Computed values

Q: What does r2SCAN give for hexagonal FeGe in P6/mmm, No. 191?
A: The volume is 15 Å³ per atom.
Measurements on FeGe (P213) find a volume of 12.89 Å³/atom (diffraction).

Q: What does WC give for InAlSb2 in P3m1?
A: The volume is 32 Å³ per atom.

Q: What does r2SCAN+rVV10 give for PdCaH2 in P4/mmm, No. 123?
A: The volume is 12 Å³ per atom.

Task: estimate the r2SCAN result for RuLi2F in R-3m, No. 166.
Answer: volume 11 Å³ per atom

Q: What does LAK give for Mg2Li5P3 in P-3m1, No. 164?
A: The volume is 16 Å³ per atom.

Q: What does PBE give for α-CsCl in Pm-3m, No. 221?
A: The volume is 37 Å³ per atom.
When CsCl (Pm-3m) is measured, the volume is 34.84 Å³/atom (diffraction).

Q: What does r2SCAN+U give for Mo2Tl3Cl9 in R3m, No. 160?
A: The volume is 28 Å³ per atom.

Task: estimate the r2SCAN result for SnSbSF3 in Pm, No. 6.
Answer: volume 22 Å³ per atom

Q: What does revPBE give for B4 MgO?
A: The volume is 12 Å³ per atom.
Experiment gives MgO (Fm-3m) a volume of 9.35 Å³/atom (300 K, diffraction).

Q: What does r2SCAN+rVV10 give for Ni2BaGeP in Pnma, No. 62?
A: The volume is 19 Å³ per atom.

Task: estimate the PBE result for cubic CsGeBr3 in Pm-3m, No. 221.
Answer: volume 35 Å³ per atom

Q: What does r2SCAN+rVV10 give for TaAgK2Se4 in Fddd, No. 70?
A: The volume is 30 Å³ per atom.

Task: estimate the r2SCAN result for Pt11Co7Nb2 in P4/mmm, No. 123.
Answer: volume 14 Å³ per atom

Q: What does r2SCAN give for HfNiAc2O6 in P21/c, No. 14?
A: The volume is 14 Å³ per atom.

Task: estimate the r2SCAN+rVV10 result for InTeF7 in P1, No. 1.
Answer: volume 14 Å³ per atom

Q: What does r2SCAN give for BiSrF7 in P21, No. 4?
A: The volume is 17 Å³ per atom.